We ran DFT-r2SCAN on Nb₃CuC₂S₂ (P3m1, No. 156) and found that its calculated band gap is 0.00 eV.
We ran DFT-HSE06 on TaTi2Mo3Al2 (C2) and found that its calculated band gap is 0.00 eV.
We ran r2SCAN+rVV10 on Ca4ZrSi4O14·5H2O (P1) and found that its calculated band gap is 4.68 eV.
We ran HISS on ordered In₀.₇₅Al₀.₂₅P₀.₂₅As₀.₇₅ (R3m, No. 160) and found that its calculated band gap is 1.53 eV.
We ran DFT-HSE06 on copper selenophosphate (Cu₃PSe₄) (P4̄3m, No. 215) (under biaxial strain of +1% in the (001) plane) (remark: doubtful) and found that its calculated band gap is 0.31 eV. When unstrained Cu3PSe4 (Pmn21) is measured, the band gap is 1.4 eV (powder, 295 K, diffuse reflectance).
We ran r2SCAN+SOC on WMoRu₅Cu (Amm2, No. 38) and found that its calculated band gap is 0.00 eV.
When MgPt2Ni (I4/mmm) is calculated with DFT-HSE06, the calculated band gap is 0.00 eV.
When a (11-20) film of In4NP3 (about 10 Å thick) is calculated with DFT (LDA), the calculated band gap is 0.54 eV.